First-principles data

r2SCAN+U gives Rb$_{3}$BiNp$_{2}$O$_{9}$ (space group P-3m1) a net magnetization of 0.00 μ_B/atom.

r2SCAN meta-GGA predicts that FeAl2S4 (space group Fd-3m) has a first-neighbor distance r(Fe–S) of 2.33 Å and a first-neighbor distance r(Al–S) of 2.42 Å.

DFT (PBEsol) gives InAgFr2Cl6 (space group #225) (remark: doubtful) a mean electronic dielectric constant ε$_{∞}$ of 4.102 and a long-wavelength index of refraction (isotropic average) of 2.025.

r2SCAN meta-GGA predicts that the (101) surface of ScRh4In3 (space group I4/mmm) (ending in half a plane of In over Rh, In, Rh and Sc) has a perpendicular relaxation of the outermost indium atoms away from the slab's central plane of -0.12 Å.

r2SCAN+rVV10 with HSE06 band edges gives a Sn-on-In substitution in ZnInGeAs$_{3}$ (space group Cm) a donor level (+1/0) above E$_{v}$ of 0.30 eV and a donor level (+1/0) below E$_{c}$ of 0.00 eV.

r2SCAN+rVV10 gives C$_{10}$H$_{8}$ (space group P2$_{1}$/c) (at 1 GPa) a V/N of 8.4 Å³ per atom. Experimentally, C10H8 (P21/c) at ambient pressure has a volume of 9.51 Å³/atom (293 K, diffraction).

r2SCAN meta-GGA predicts that Zr$_{4}$GeSb (space group P4/mcc) has a Ge NQCC (absolute value) of 62.3 MHz, a highest zero-field quadrupole resonance frequency of the Ge nuclei of 10.4 MHz, a V$_{zz}$(Sb) of 25.8 ×10²¹ V/m², an EFG asymmetry parameter η at the Sb site of 0.00, a Sb NQCC (absolute value) of 339 MHz and a highest zero-field quadrupole resonance frequency of the Sb nuclei of 102 MHz.

r2SCAN with HSE06 band edges predicts that an O monovacancy in SrZnSn(PO$_{4}$)$_{2}$ (space group P-1) (site 2i at 0.17 0.49 0.39) (remark: further charges may be stable) has a transition level (+2/0) above E$_{v}$ of 1.87 eV and a transition level (+2/0) below E$_{c}$ of 2.66 eV.

HSE06 hybrid DFT gives interstitial N (N$_\text{i}$) diffusion in Y$_{2}$O$_{3}$ (bixbyite, charge state -3) (remark: In r2SCAN a form with the displaced host atom further from the guest, or the host further rearranged, lies up to 0.3 eV below the lowest compact form; this method missed its lab check) a barrier to long-range migration in 3D of 2.13 eV.

r2SCAN meta-GGA predicts that Y$_{2}$CoAl (space group P4/mmm) has an ω$_{p}$ of 3.33 eV, a root mean square (RMS) electron velocity on the Fermi surface of 5.02 ×10⁵ m/s, a figure of merit ρ$_{0λ}$ of 23.0 ×10⁻¹⁶ Ω m², a ħω_p,min of 1.50 eV, a maximum plasma frequency of 3.94 eV and a resistivity–mean free path product along the best axis of 16.6 ×10⁻¹⁶ Ω m².

r2SCAN with HSE06 band edges predicts that La$_{2}$SiO$_{5}$ (space group C2/c) (remark: only lower bounds) has a Fermi-level limit for hole doping measured upward from the top of the valence band of 1.16 eV and an n-type pinning energy below the conduction band minimum of 0.74 eV.

DD-r2SCANH gives SrGeP$_{2}$O$_{8}$ (space group C2/m) (+2.4% biaxial strain in the (001) plane) a calculated E$_{g}$ (direct) of 8.422 eV and a median photon energy hν for optical transitions of 16.64 eV.

r2SCAN meta-GGA predicts that 8H-SiC has a single-crystal elastic constant C11 of 522 GPa, a single-crystal elastic constant C12 of 111 GPa, a single-crystal elastic constant C13 of 52.1 GPa, a single-crystal elastic constant C33 of 575 GPa and a single-crystal elastic constant C44 of 176 GPa.

HSE06 hybrid DFT gives Y$_{5}$Ge$_{2}$O$_{12}$ (space group C2/m) a calculated E$_{g}$ (one spin channel) of 5.86 eV.

r2SCAN with HSE06 band edges predicts that a P-on-N substitution in anosovite-type Ta$_{3}$N$_{5}$ (site 8f at 0 0.31 0.07) (remark: further charges may be stable) has a ZPL energy for hole capture by the +3 charge state of 1.85 eV, a relaxation energy E$_{rel}$ (hole capture, initial charge +3) of 0.50 eV, a mean phonon energy ħω for hole capture at q = +3 of 59 meV, a lower-bound estimate of the Huang–Rhys parameter S for hole trapping in charge state +3 of 8.5 and an emission peak energy for radiative hole capture in charge state +3 of 1.35 eV.

r2SCAN meta-GGA predicts that the Al$_{2}$TiO$_{5}$ (110) surface (space group Cmc2$_{1}$) (top layer 2 O, then O) has a perpendicular relaxation of the outermost oxygen atoms away from the slab's central plane of -0.04 Å.

r2SCAN meta-GGA gives CaLa27Zr4 (space group Pm-3m) a lattice parameter a of 10.33 Å.

r2SCAN+rVV10 gives TiO$_{2}$(110) (P4$_{2}$/mnm)/MgF$_{2}$(110) (P4$_{2}$/mnm) a separation work of 1.74 J/m², a minimum atom–atom distance between film and substrate of 2.03 Å and an interface dipole (ID) of -0.42 eV.

r2SCAN+rVV10 predicts that Ba$_{5}$Se$_{4}$S (space group Immm) has a m$_{e}$* along b of 0.41 m0, an electron effective mass along a of 0.43 m0 and a c-axis electron effective mass of 0.47 m0.

r2SCAN meta-GGA predicts that Pd$_{2}$SnGe (space group P2$_{1}$/c) has an average Pd Bader charge of -0.47 e, an average Sn Bader charge of 0.62 e and an average Ge Bader charge of 0.32 e.

r2SCAN shifted to the HSE06 gap predicts that Sr2InSbO6 (space group Fm-3m) has a direct absorption edge (α = 10 μm⁻¹) of 5.38 eV, a direct-transition absorption coefficient α(589 nm) of 0.00 per μm and an ideal solar cell efficiency for a 0.5 μm thick absorber with direct absorption only of 0.0 %.

r2SCAN meta-GGA gives FeNi$_{4}$Pt$_{4}$ (space group I4/mmm) a log-log slope of magnetic moment versus volume of 0.56 and a bulk modulus of 232 GPa.

r2SCAN meta-GGA gives CaMg$_{14}$Zr (space group P4/mmm) a Zr NQCC (absolute value) of 3.03 MHz and a highest zero-field quadrupole resonance frequency of the Zr nuclei of 0.909 MHz.

HSE06 with spin–orbit coupling predicts that n-type conduction in InTe (space group R3m) has a 900 K Seebeck coefficient when doped to 1e+18 carriers per cubic centimeter of -570 μV/K, a 900 K Seebeck coefficient when doped to 1e+19 carriers per cubic centimeter of -397 μV/K, a 900 K Seebeck coefficient when doped to 1e+20 carriers per cubic centimeter of -212 μV/K and a 900 K Seebeck coefficient when doped to 1e+21 carriers per cubic centimeter of -84 μV/K.

r2SCAN meta-GGA gives Ba2LuRuO6 (space group Fm-3m) (at 600 K) a cubic-to-harmonic force ratio in percent at classical thermal displacements of 22, a 4ph percentage of the scattering rate of heat-carrying modes of 20 and a coherence contribution to lattice thermal conductivity in percent of 10.

DFT (PBEsol) predicts that Hf$_{5}$C$_{4}$P (space group Immm) has a bulk modulus K of 219 GPa.

r2SCAN+rVV10 predicts that ZnGaAlTe4 (space group I-4) (at 300 K) has a median mean free path of heat carriers of 92 nm, a median v$_{g}$ of heat-carrying phonons of 1.8 km/s and a median heat-carrier lifetime of 47 ps.

HSE06 hybrid DFT predicts that C$_{16}$H$_{12}$CoN$_{2}$O$_{6}$ (space group P2$_{1}$/c) has a calculated bandgap of 3.75 eV.

r2SCAN meta-GGA predicts that LaCu$_{6}$Zn$_{6}$ (space group Immm) has a single-crystal elastic constant C11 of 200 GPa, a single-crystal elastic constant C12 of 67.4 GPa, a single-crystal elastic constant C13 of 72.0 GPa, a single-crystal elastic constant C22 of 190 GPa, a single-crystal elastic constant C23 of 63.9 GPa and a single-crystal elastic constant C33 of 180 GPa.

r2SCAN+SOC predicts that the CaAg$_{3}$In (100) surface (space group I4mm) (6.2 Å film) (remark: doubtful: it includes the strain energy of another functional's geometry) has a surface formation energy of 0.83 J/m².

r2SCAN+rVV10 gives WS2 on HfS3 an interlayer adhesion energy of 17.99 meV/Å^2, an interfacial distance of 3.359 Å and an interfacial dipole shift of 0.03 eV.

r2SCAN meta-GGA predicts that Hf3MoZn2 (space group Cmmm) has a PDOS(E$_{F}$) of hafnium 5d orbitals per eV per atom of Hf of 1.03, a PDOS(E$_{F}$) of molybdenum 4d orbitals per eV per atom of Mo of 0.50 and a PDOS(E$_{F}$) of zinc 3d orbitals per eV per atom of Zn of 0.026.